DFT results

| Compound | Space group | observed | Method | Result |
|---|---|---|---|---|
| brucite H₂MgO₂ | - | volume 8.15 Å³/atom (diffraction) | r2SCAN+rVV10 | average volume per atom 7.8 Å^3/atom |
| β-I₃In | - | band gap 2.71 eV (powder, diffuse reflectance) | hybrid DFT (HSE06) | computed energy gap 3.06 eV |
| GaP with 38% GaAs, doped with 10^19.3 cm⁻³ Be, grown at 720 °C with anion share 0.5 and 10^−1 bar of hydrogen, annealed at 550 °C | - | - | r2SCAN | log10 of the free hole concentration p in cm⁻³ 19.30; acceptor transition level relative to the VBM 0.0320 eV; supersaturation Δμ -0.342 eV |
| tetragonal BaPt₅Si | P4/mmm, no. 123 | - | DFT (PBEsol) | average volume per atom 17.4 Å^3/atom |